The first ionization potential of H is 13.60 eV.

Tables give the first ionization potential of He as 24.59 eV.